Calculated properties

r2SCAN+rVV10 predicts that BaRuP [#129] has a D_calc of 5.54 g/cm³, a formation energy with respect to competing phases of -1 meV per atom, an E_coh per atom of 5.12 eV/atom and an electronic density of states at the Fermi level N(EF) of 0.59 per eV per atom.
GGA-PBE predicts that RbI [#63] has a D_calc of 3.61 g/cm³, a formation energy with respect to competing phases of 41 meV per atom and an E_coh per atom of 2.52 eV/atom. In experiments on RbI (Fm-3m), the cohesive energy is 125 kcal/mol (six-coordinate structure). In experiments on RbI (NaCl type, Fm-3m), the density is 3.55 g/cm³.
GGA-PBEsol predicts that MoIr3 [#187] has a D_calc of 19.53 g/cm³, an avg. NN distance rNN of 2.694 angstrom, a length of lattice vector a of 2.737 angstrom, a cell length c of 8.813 angstrom and a ⟨d⟩ from the Ir site to its 12 NNs of 2.730 angstrom.
r²SCAN predicts that K2MgBi6 [#164] has a D_calc of 7.40 g/cm³, an E_coh per atom of 2.11 eV/atom and an electronic density of states at the Fermi level N(EF) of 0.555 per eV per atom.
GGA-PBEsol predicts that ZnAlInSe4 [#82] has a D_calc of 4.979 g/cm³, an avg. NN distance rNN of 2.447 angstrom, a length of lattice vector a of 5.535 angstrom, a cell length c of 11.39 angstrom, a mean bond length at the In site for 4-fold coordination of 2.600 angstrom and a mean bond length at the Al site for 4-fold coordination of 2.412 angstrom.
r2SCAN+rVV10 predicts that KIn4 [#139] has a D_calc of 5.66 g/cm³, a formation energy with respect to competing phases of -56 meV per atom, an E_coh per atom of 2.54 eV/atom and an electronic density of states at the Fermi level N(EF) of 0.23 per eV per atom.
r²SCAN gives Sc4Co7Ge6 [#229] a D_calc of 7.19 g/cm³.
r²SCAN predicts that Be3P2 [I41/acd] has a D_calc of 2.24 g/cm³, a formation energy with respect to competing phases of -92 meV per atom and an E_coh per atom of 3.97 eV/atom. In experiments on it, the density is 2.23 g/cm³ (tetragonal).
r²SCAN predicts that Na2LiPd3 [#166] has a D_calc of 5.91 g/cm³, a formation energy with respect to competing phases of -19 meV per atom, an E_coh per atom of 2.92 eV/atom and an electronic density of states at the Fermi level N(EF) of 0.24 per eV per atom.
GGA-PBEsol gives SrMg2Sb2 [#164] a D_calc of 4.247 g/cm³, an avg. NN distance rNN of 2.962 angstrom, a length of lattice vector a of 4.700 angstrom, a cell length c of 7.760 angstrom and a ⟨d⟩ from the Mg site to its 4 NNs of 2.874 angstrom. Experiment gives it a density of 4.2 g/cm³ (Al2CaSi2 type, X-ray density) and a = 4.7, c = 7.83 Å (diffraction).
r²SCAN gives MgAl2Te4 [#82] a D_calc of 4.24 g/cm³, a formation energy with respect to competing phases of -12 meV per atom and an E_coh per atom of 3.28 eV/atom.
r²SCAN gives Gd2Fe2SiC [#71] a D_calc of 7.32 g/cm³, a formation energy with respect to competing phases of 63 meV per atom, an E_coh per atom of 5.29 eV/atom and an electronic density of states at the Fermi level N(EF) of 0.59 per eV per atom.